Zn4STe3 in R3m
functional: evGW0@r2SCAN
calculated energy gap: 1.71 eV

Pd5Ag4Au in P4/mmm
functional: DFT-r2SCAN
calculated energy gap: 0.00 eV

Zn3SSeTe in Imm2, #44
functional: DFT-PBEsol
calculated energy gap: 1.05 eV

YbNb$_3$O$_6$ in P6$_3$22
functional: DFT-HSE06
calculated energy gap: 0.15 eV

RuRh$_2$Pt$_2$ in Immm
functional: DFT-r2SCAN
calculated energy gap: 0.00 eV

RbYMgBr$_6$ in P-31c
functional: DFT-HSE06
calculated energy gap: 5.57 eV

MgSe in R3m, +1.6% uniaxial strain along [1-100]
functional: DFT-HSE06
calculated energy gap: 3.59 eV
measured: unstrained MgSe (zinc blende, F-43m): band gap 4.05 eV (300 K)

Zn$_2$Hg$_2$SeS$_2$Te in Pm
functional: DFT-HSE06
calculated energy gap: 0.55 eV

Ba$_2$GeSe$_4$ in P2$_1$/m
functional: GW (G0W0 from r2SCAN)
calculated energy gap: 2.94 eV

Ni$_3$Sn (100) surface in I4/mmm, 5.6 Å film
functional: DFT-HSE06
calculated energy gap: 0.00 eV
measured: bulk Ni3Sn (P63/mmc): band gap 0 eV (metallic, no gap)

TlYS$_2$ in R-3m
functional: evGW0
calculated energy gap: 2.65 eV

TaMoO$_4$ in Cmmm
functional: DFT-HSE06
calculated energy gap: 1.39 eV

Sb$_5$B$_{24}$O$_2$N$_{22}$Br$_6$F in P1
functional: r2SCAN+rVV10
calculated energy gap: 0.85 eV

Ti$_2$Ni$_3$Cu (11-20) surface in P-3m1, 8.3 Å film
functional: DFT-HSE06
calculated energy gap: 0.00 eV

Cu$_2$AsSeS$_2$ in Cmc2$_1$
functional: DFT-r2SCAN
calculated energy gap: 0.00 eV

WAs in Pnma
functional: DFT-HSE06
calculated energy gap: 0.00 eV